First-principles data

Formula	Symmetry	Functional	V/N [Å³ per atom]	measured
FeMg₂CaH₈	P-3m1	r²SCAN	9	-
C₉H₇ClN₂	P-1	r²SCAN+rVV10	10	volume = 10.61 Å³/atom (200 K, diffraction)
GaAlSrGe₂	I-4m2	optB86b-vdW	22	-
Hg₉PbMg₂S₆Te₆	Cm	PET-OMAD-S (machine-learned potential)	30	-
AlAg₂Zn₂	I4/mmm	PET-MAD-S 1.6 (machine-learned potential)	16	-
GaNb	P2₁/m	HSE06	16	-
glaserite-type V₂LuK₃O₈	-	r²SCAN	16	volume = 16.07 Å³/atom (293 K, diffraction)
Zr3In2Ga	P4/mmm	LDA	20	-
SrGe₂O₅	Cmce	r²SCAN	11	-
WMoS3Se	Pmc21	HSE06+D3	18	-
BaSn2S3	P21/m	r²SCAN+rVV10	27	volume = 26.70 Å³/atom (diffraction)
Rh₃FeNa₂O₇	P6₃/mmc	r²SCAN+U	11	-
NiCoRhTi	Pmmm	MACE-MPA-0 (machine-learned potential)	13	-
Zn₂BeMg₂Te₅	I-4m2	optB86b-vdW	29	-
RhAgSe₂	R-3m	PBEsol	19	-
monoclinic zirconium oxide	-	r²SCAN	12	volume = 11.74 Å³/atom (diffraction)